- L12 YPt3 (No. 221): PET-OMAD-S (machine-learned potential) min. optical phonon freq. at Γ (imag. as negative) 121.9 cm⁻¹, average linear thermal expansion coefficient at 300 K 10.58 ×10⁻⁶ K⁻¹, Grüneisen parameter at 300 K 2.360, heat capacity Cp at 300 K 98.52 J/(mol K), S_298.15 155.84 J/(mol K)
- ilmenite magnesium metastannate (MgSnO3): PET-OMAD-S (machine-learned potential) min. optical phonon freq. at Γ (imag. as negative) 148.4 cm⁻¹, average linear thermal expansion coefficient at 300 K 7.712 ×10⁻⁶ K⁻¹, Grüneisen parameter at 300 K 1.212, heat capacity Cp at 300 K 95.90 J/(mol K), S_298.15 84.70 J/(mol K)
- GaAl2As3 (No. 156): PET-OMAD-S (machine-learned potential) min. optical phonon freq. at Γ (imag. as negative) 56.05 cm⁻¹, average linear thermal expansion coefficient at 300 K 4.370 ×10⁻⁶ K⁻¹, linear thermal expansion coefficient perpendicular to the c axis at 300 K 3.949 ×10⁻⁶ K⁻¹, c-axis coefficient of thermal expansion (CTE) at 300 K 5.214 ×10⁻⁶ K⁻¹, Grüneisen parameter at 300 K 0.528, heat capacity Cp at 300 K 135.60 J/(mol K)
- InGaAlAs3 (Imm2): DFT-PBEsol min. optical phonon freq. at Γ (imag. as negative) 56.27 cm⁻¹, average linear thermal expansion coefficient at 300 K 4.447 ×10⁻⁶ K⁻¹, Grüneisen parameter at 300 K 0.556, heat capacity Cp at 300 K 138.72 J/(mol K), S_298.15 202.14 J/(mol K)
- Cd3SnSe4 (No. 123): DFT-PBEsol min. optical phonon freq. at Γ (imag. as negative) 33.23 cm⁻¹, average linear thermal expansion coefficient at 300 K 19.80 ×10⁻⁶ K⁻¹, linear thermal expansion coefficient perpendicular to the c axis at 300 K 21.67 ×10⁻⁶ K⁻¹, c-axis coefficient of thermal expansion (CTE) at 300 K 16.05 ×10⁻⁶ K⁻¹, Grüneisen parameter at 300 K 2.260, heat capacity Cp at 300 K 204.16 J/(mol K)
- Sc3SnC (Pm-3m): PET-OMAD-S (machine-learned potential) min. optical phonon freq. at Γ (imag. as negative) 148.6 cm⁻¹, average linear thermal expansion coefficient at 300 K 7.877 ×10⁻⁶ K⁻¹, Grüneisen parameter at 300 K 1.229, heat capacity Cp at 300 K 108.30 J/(mol K), S_298.15 125.65 J/(mol K)
- TiCuIrAl (F-43m): DFT-PBEsol min. optical phonon freq. at Γ (imag. as negative) 110.2 cm⁻¹, average linear thermal expansion coefficient at 300 K 10.12 ×10⁻⁶ K⁻¹, Grüneisen parameter at 300 K 2.094, heat capacity Cp at 300 K 95.60 J/(mol K), S_298.15 129.00 J/(mol K)
- Li2PtAl (F-43m): DFT-PBEsol min. optical phonon freq. at Γ (imag. as negative) 210.5 cm⁻¹, average linear thermal expansion coefficient at 300 K 14.23 ×10⁻⁶ K⁻¹, Grüneisen parameter at 300 K 1.489, heat capacity Cp at 300 K 86.92 J/(mol K), S_298.15 99.68 J/(mol K)
- ordered InAs0.75Sb0.25 (No. 121): PET-OMAD-S (machine-learned potential) min. optical phonon freq. at Γ (imag. as negative) 47.25 cm⁻¹, average linear thermal expansion coefficient at 300 K 6.582 ×10⁻⁶ K⁻¹, Grüneisen parameter at 300 K 0.749, heat capacity Cp at 300 K 48.02 J/(mol K), S_298.15 81.24 J/(mol K)
- VZn3 (No. 221), 2 GPa: PET-OMAD-S (machine-learned potential) min. optical phonon freq. at Γ (imag. as negative) 161.6 cm⁻¹, average linear thermal expansion coefficient at 300 K 10.49 ×10⁻⁶ K⁻¹, Grüneisen parameter at 300 K 1.453, heat capacity Cp at 300 K 94.40 J/(mol K), S_298.15 121.24 J/(mol K)
- ScGaPAs (No. 160): DFT-PBEsol min. optical phonon freq. at Γ (imag. as negative) 45.04 cm⁻¹, average linear thermal expansion coefficient at 300 K 1.385 ×10⁻⁶ K⁻¹, Grüneisen parameter at 300 K 0.172, heat capacity Cp at 300 K 91.36 J/(mol K), S_298.15 128.60 J/(mol K)
- GaAl3As4 (P-4m2): PET-OMAD-S (machine-learned potential) min. optical phonon freq. at Γ (imag. as negative) 69.03 cm⁻¹, average linear thermal expansion coefficient at 300 K 4.504 ×10⁻⁶ K⁻¹, Grüneisen parameter at 300 K 0.550, heat capacity Cp at 300 K 180.08 J/(mol K), S_298.15 236.64 J/(mol K)
- TlGaPAs (No. 160): PET-OMAD-S (machine-learned potential) min. optical phonon freq. at Γ (imag. as negative) 41.45 cm⁻¹, average linear thermal expansion coefficient at 300 K 6.604 ×10⁻⁶ K⁻¹, linear thermal expansion coefficient perpendicular to the c axis at 300 K 2.203 ×10⁻⁶ K⁻¹, c-axis coefficient of thermal expansion (CTE) at 300 K 15.41 ×10⁻⁶ K⁻¹, Grüneisen parameter at 300 K 0.746, heat capacity Cp at 300 K 93.16 J/(mol K)
- AgCuAl (No. 156): PET-OMAD-S (machine-learned potential) min. optical phonon freq. at Γ (imag. as negative) 106.5 cm⁻¹, average linear thermal expansion coefficient at 300 K 9.313 ×10⁻⁶ K⁻¹, linear thermal expansion coefficient perpendicular to the c axis at 300 K 11.73 ×10⁻⁶ K⁻¹, c-axis coefficient of thermal expansion (CTE) at 300 K 4.475 ×10⁻⁶ K⁻¹, Grüneisen parameter at 300 K 1.168, heat capacity Cp at 300 K 70.32 J/(mol K)
- LiHgP (No. 216): DFT-PBEsol min. optical phonon freq. at Γ (imag. as negative) 161.6 cm⁻¹, average linear thermal expansion coefficient at 300 K 17.93 ×10⁻⁶ K⁻¹, Grüneisen parameter at 300 K 1.596, heat capacity Cp at 300 K 70.47 J/(mol K), S_298.15 101.82 J/(mol K)
- Rh2P (Fm-3m): DFT-PBEsol min. optical phonon freq. at Γ (imag. as negative) 252.6 cm⁻¹, average linear thermal expansion coefficient at 300 K 7.110 ×10⁻⁶ K⁻¹, Grüneisen parameter at 300 K 2.021, heat capacity Cp at 300 K 68.01 J/(mol K), S_298.15 77.19 J/(mol K)
- ZrTaCN (No. 123): DFT-PBEsol min. optical phonon freq. at Γ (imag. as negative) 176.7 cm⁻¹, average linear thermal expansion coefficient at 300 K 5.897 ×10⁻⁶ K⁻¹, linear thermal expansion coefficient perpendicular to the c axis at 300 K 5.476 ×10⁻⁶ K⁻¹, c-axis coefficient of thermal expansion (CTE) at 300 K 6.739 ×10⁻⁶ K⁻¹, Grüneisen parameter at 300 K 1.909, heat capacity Cp at 300 K 77.64 J/(mol K)
- calcium carbodiimide (CaCN2) (No. 166): PET-OMAD-S (machine-learned potential) min. optical phonon freq. at Γ (imag. as negative) 245.7 cm⁻¹, average linear thermal expansion coefficient at 300 K 8.767 ×10⁻⁶ K⁻¹, linear thermal expansion coefficient perpendicular to the c axis at 300 K 9.555 ×10⁻⁶ K⁻¹, c-axis coefficient of thermal expansion (CTE) at 300 K 7.190 ×10⁻⁶ K⁻¹, Grüneisen parameter at 300 K 0.868, heat capacity Cp at 300 K 69.36 J/(mol K); vs measured: heat capacity 83.2 J/(mol K) (F5_1, 298 K)
- ordered In0.75Al0.25Sb (No. 115): DFT-PBEsol min. optical phonon freq. at Γ (imag. as negative) 38.37 cm⁻¹, average linear thermal expansion coefficient at 300 K 4.871 ×10⁻⁶ K⁻¹, Grüneisen parameter at 300 K 0.555, heat capacity Cp at 300 K 47.86 J/(mol K), S_298.15 83.20 J/(mol K)
- GeSnSSe (No. 160): PET-OMAD-S (machine-learned potential) min. optical phonon freq. at Γ (imag. as negative) 68.93 cm⁻¹, average linear thermal expansion coefficient at 300 K 20.33 ×10⁻⁶ K⁻¹, Grüneisen parameter at 300 K 1.529, heat capacity Cp at 300 K 99.40 J/(mol K), S_298.15 165.20 J/(mol K)
- ordered In0.75Al0.25P (No. 156): PET-OMAD-S (machine-learned potential) min. optical phonon freq. at Γ (imag. as negative) 44.10 cm⁻¹, average linear thermal expansion coefficient at 300 K 4.657 ×10⁻⁶ K⁻¹, linear thermal expansion coefficient perpendicular to the c axis at 300 K 7.137 ×10⁻⁶ K⁻¹, c-axis coefficient of thermal expansion (CTE) at 300 K -0.304 ×10⁻⁶ K⁻¹, Grüneisen parameter at 300 K 0.627, heat capacity Cp at 300 K 44.56 J/(mol K)
- CaRu2Ge2 (No. 139): PET-OMAD-S (machine-learned potential) min. optical phonon freq. at Γ (imag. as negative) 123.9 cm⁻¹, average linear thermal expansion coefficient at 300 K 10.75 ×10⁻⁶ K⁻¹, Grüneisen parameter at 300 K 1.608, heat capacity Cp at 300 K 117.95 J/(mol K), S_298.15 156.20 J/(mol K)
- niobium(II) oxide (NbO) (No. 221): PET-OMAD-S (machine-learned potential) min. optical phonon freq. at Γ (imag. as negative) 141.4 cm⁻¹, average linear thermal expansion coefficient at 300 K 5.584 ×10⁻⁶ K⁻¹, Grüneisen parameter at 300 K 1.435, heat capacity Cp at 300 K 41.14 J/(mol K), S_298.15 42.98 J/(mol K); vs measured: linear thermal expansion coefficient 4.8 10⁻⁶/K (295 to 1123 K, quoted in a table), heat capacity 9.86 cal/(mol K) (298 K), standard entropy 50.242 J/(mol K) (298 K)
- LiTlGe (No. 216): DFT-PBEsol min. optical phonon freq. at Γ (imag. as negative) 146.0 cm⁻¹, average linear thermal expansion coefficient at 300 K 20.38 ×10⁻⁶ K⁻¹, Grüneisen parameter at 300 K 1.393, heat capacity Cp at 300 K 73.23 J/(mol K), S_298.15 117.45 J/(mol K)
- In2NP (P-4m2): DFT-PBEsol min. optical phonon freq. at Γ (imag. as negative) 85.26 cm⁻¹, average linear thermal expansion coefficient at 300 K 4.609 ×10⁻⁶ K⁻¹, Grüneisen parameter at 300 K 0.705, heat capacity Cp at 300 K 86.48 J/(mol K), S_298.15 114.24 J/(mol K)
- ThCr2Si2-type LaIr2Si2: PET-OMAD-S (machine-learned potential) min. optical phonon freq. at Γ (imag. as negative) 105.3 cm⁻¹, average linear thermal expansion coefficient at 300 K 4.463 ×10⁻⁶ K⁻¹, Grüneisen parameter at 300 K 0.936, heat capacity Cp at 300 K 112.90 J/(mol K), S_298.15 150.45 J/(mol K)
- matlockite-type PbFBr: PET-OMAD-S (machine-learned potential) min. optical phonon freq. at Γ (imag. as negative) 42.20 cm⁻¹, average linear thermal expansion coefficient at 300 K 34.56 ×10⁻⁶ K⁻¹, Grüneisen parameter at 300 K 2.255, heat capacity Cp at 300 K 77.43 J/(mol K), S_298.15 132.84 J/(mol K)
- ordered InP0.75Sb0.25 (No. 121): DFT-PBEsol min. optical phonon freq. at Γ (imag. as negative) 53.09 cm⁻¹, average linear thermal expansion coefficient at 300 K 4.245 ×10⁻⁶ K⁻¹, Grüneisen parameter at 300 K 0.539, heat capacity Cp at 300 K 46.26 J/(mol K), S_298.15 71.32 J/(mol K)
- ordered Ge0.5Si0.5C (No. 115): PET-OMAD-S (machine-learned potential) min. optical phonon freq. at Γ (imag. as negative) 279.5 cm⁻¹, average linear thermal expansion coefficient at 300 K 2.907 ×10⁻⁶ K⁻¹, linear thermal expansion coefficient perpendicular to the c axis at 300 K 2.565 ×10⁻⁶ K⁻¹, c-axis coefficient of thermal expansion (CTE) at 300 K 3.590 ×10⁻⁶ K⁻¹, Grüneisen parameter at 300 K 0.749, heat capacity Cp at 300 K 30.46 J/(mol K)
- stannite Cu2CdSiTe4 (No. 121): DFT-PBEsol min. optical phonon freq. at Γ (imag. as negative) 39.93 cm⁻¹, average linear thermal expansion coefficient at 300 K 7.368 ×10⁻⁶ K⁻¹, Grüneisen parameter at 300 K 0.856, heat capacity Cp at 300 K 190.88 J/(mol K), S_298.15 324.40 J/(mol K)
- hexagonal diamond Sn (P63/mmc): PET-OMAD-S (machine-learned potential) min. optical phonon freq. at Γ (imag. as negative) 26.80 cm⁻¹, average linear thermal expansion coefficient at 300 K 4.043 ×10⁻⁶ K⁻¹, linear thermal expansion coefficient perpendicular to the c axis at 300 K 7.669 ×10⁻⁶ K⁻¹, c-axis coefficient of thermal expansion (CTE) at 300 K -3.209 ×10⁻⁶ K⁻¹, Grüneisen parameter at 300 K 0.427, heat capacity Cp at 300 K 24.22 J/(mol K); vs measured: Sn (I41/amd): linear thermal expansion coefficient 15.5 10⁻⁶/K (in the basal plane, 298 K), Grüneisen parameter 2.01 (298 K); Sn (body-centered tetragonal, I41/amd): linear thermal expansion coefficient 23 10⁻⁶/K (293 K); Sn (β (white), I41/amd): heat capacity 26.9 J/(mol K) (298 K); Sn (β, I41/amd): linear thermal expansion coefficient 28.4 10⁻⁶/K (single crystal, along c, 273 K)
- TiRuIrAl (No. 216): PET-OMAD-S (machine-learned potential) min. optical phonon freq. at Γ (imag. as negative) 209.7 cm⁻¹, average linear thermal expansion coefficient at 300 K 7.137 ×10⁻⁶ K⁻¹, Grüneisen parameter at 300 K 1.752, heat capacity Cp at 300 K 90.56 J/(mol K), S_298.15 103.00 J/(mol K)